Simulation summary

[r²SCAN] Na₂SnTeO₆ (P2₁/c): V/N = 11.4 A^3/atom; vs lab value: volume 11.35 Å³/atom (diffraction)
[r²SCAN] YAu₃Ga₂ (C2/m): ε″ (interband, 3 eV) = 11, ε″ (interband, 5 eV) = 6.7
[r²SCAN] YPd₅Tl(010) surface (Cmmm): E_surf = 0.56 J/m²
[r²SCAN] Sc2Rh3Au3 (Pmmm): G-modulus = 72.8 GPa, Young modulus = 192 GPa, Poisson's ratio σ = 0.32, D_calc = 12.8 g/cc, bulk modulus B = 173 GPa, elastic anisotropy index Aᵁ = 0.43
[r²SCAN+U] RbCr2HfO8 (C2/m): bare plasma frequency ωpl = 1.00 eV, root mean square (RMS) electron velocity on the Fermi surface = 1.73 ×10⁵ m/s, ρ·λ = 90.1 ×10⁻¹⁶ Ω m², plasma frequency along the direction where it is lowest = 0.25 eV, largest principal value of ωp = 1.30 eV, ρλ along the most favorable axis = 51.2 ×10⁻¹⁶ Ω m²
[r²SCAN+rVV10] C23H29O4P (P1): C 2p electron count per atom (filled states) = 2.9, occupied C 2p band centre relative to the VBM = -3.89 eV, H 1s electron count per atom (filled states) = 0.7, occupied H 1s band centre relative to the VBM = -4.72 eV, P 3p electron count per atom (filled states) = 1.6, occupied P 3p band centre relative to the VBM = -5.00 eV
[r²SCAN] MgHf₂In₃ (P4/mmm): V/N = 21.7 A^3/atom
[r²SCAN+rVV10] cristobalite-like GeSe₂ (I4̄2d), at 300 K: cubic anharmonicity of the forces at classical thermal amplitudes as a percentage of the harmonic term = 17, 4ph percentage of the scattering rate of heat-carrying modes = 12, percentage of lattice thermal conductivity from wave-like tunnelling = 2
[PBEsol] Sc₃Co (P6₃/mmc) (remark: doubtful: the cell is unstable against strain in DFT): single-crystal elastic constant C11 = 64.48 GPa, single-crystal elastic constant C12 = 77.47 GPa, single-crystal elastic constant C13 = 75.60 GPa, single-crystal elastic constant C33 = 110.9 GPa, single-crystal elastic constant C44 = -50.47 GPa
[r²SCAN+rVV10 with HSE06 band edges] Ti(101̄0)/monolayer SnSe₂ junction (remark: the sheet didn't stay whole; this method failed a lab check: a barrier's change between two contacts, against spectra): φBn = 0.524 eV, φBp = 0.911 eV
[r²SCAN] TlGeI₃ (R3̄): single-crystal elastic constant C44 = 4.20 GPa
[r²SCAN] DyPtSb (F-43m): ⟨ε∞⟩ = 17.94
[r²SCAN] RbBiO₃(0001) surface (R3̄): E_vac − E_VBM = 4.33 eV
[r²SCAN + SOC] Tl₂SnF₆ (P3̄m1), positive charge carriers (holes): thermopower S with 1e+18 carriers/cm³ at 900 K = 882 uV/K, thermopower S with 1e+19 carriers/cm³ at 900 K = 684 uV/K, thermopower S with 1e+20 carriers/cm³ at 900 K = 486 uV/K, thermopower S with 1e+21 carriers/cm³ at 900 K = 286 uV/K
[HSE06] BaRh₂GeP, (100) surface slab, about 8 Å thick: E_vac − EF = 3.86 eV
[rev-vdW-DF2] ordered VS₀.₈Se₁.₂ (P3m1): V/N = 18.4 A^3/atom